DFT results

Crystal	Space group	System	Method	Remark	Result	measured
Sc8P3Te3Se	R-3m	-	DFT-r2SCAN	-	L* (CIELAB colour) 63; color coordinate a* 3; b* value 0.00; CIELAB chroma 3	-
Ba3SrZn2S6	Cm	-	DFT-r2SCAN	-	calculated minimum vertical band gap 2.510 eV	-
Ni5GeS2	I4/mmm	neutral antisite Ni on the Ge sublattice (Ni(Ge)), 32-atom supercell, elemental reference states	PET-OMat-S (machine-learned potential)	doubtful: it includes the strain energy of another functional's geometry	energy of formation 1.5 eV	-
sodium chromium plutonium oxide NaCrPuO6	P2_1/c	-	r2SCAN shifted to the HSE06 gap	-	long-wavelength refractive index 1.99; high-frequency dielectric constant 3.97; real part of the complex refractive index at 589 nm 2.07; long-wavelength birefringence 0.280; birefringence value (Δn) at λ = 589 nm 0.295; Abbe no. 12	-
iron oxide Fe2O3	C2/m	-	r2SCAN+U	-	compression modulus 163 GPa	Fe2O3 (R-3c): bulk modulus 231 GPa (powder, X-ray diffraction under hydrostatic compression below 30 kbar)
La2ScPt4Zn3	P-4m2	-	DFT-r2SCAN	-	ħω_p (intraband, unscreened) 3.54 eV; unscreened plasma energy (minimum over polarisation directions) 2.85 eV; first (lowest) plasmon energy 11.30 eV; −ε1/ε2 at 633 nm 0.26; total solar absorptance of an opaque surface 41 %; luminous transmittance of a 10 nm thick film 33 %	-
copper tantalum telluride Cu3TaTe4	P-43m	substitutional Fe on the Ta site (Fe(Ta)), growth conditions most conducive to defect formation	r2SCAN+rVV10 with HSE06 band edges	-	defect formation enthalpy with the Fermi energy at midgap 0.35 eV	-
3R-NbS2	-	-0.5% (0001) biaxial strain	r2SCAN+D3(BJ)	-	out-of-plane strain ε⊥ for the (0001) orientation 0.128 %	-
AgCu2SnF8	C2/m	-	DFT-HSE06	-	calculated electronic band gap 0.2 eV	-
AgAsO3	C2/m	-	r2SCAN shifted to the HSE06 gap	-	calculated onset energy in excess of the band gap Eg 0.80 eV; direct optical absorption onset E_onset at 10 μm⁻¹ 4.61 eV; 589 nm absorption coefficient due to k-conserving transitions 0.52 per μm; ideal solar cell efficiency for a 0.5 μm thick absorber with direct absorption only 11.6 %	-
Au9CuAg2	Cmmm	-	DFT-r2SCAN	doubtful	a 4.018 Å; b lattice parameter 12.33 Å; longest Cu bond length in the first coordination shell 2.856 Å	-
MgZnGeO4	P4_122	-	DFT-r2SCAN	-	one-dimensional rms displacement of Mg atoms at 298 K 0.068 Å; one-dimensional rms displacement of Zn atoms at 298 K 0.070 Å; one-dimensional rms displacement of Ge atoms at 298 K 0.056 Å; one-dimensional rms displacement of O atoms at 298 K 0.066 Å	-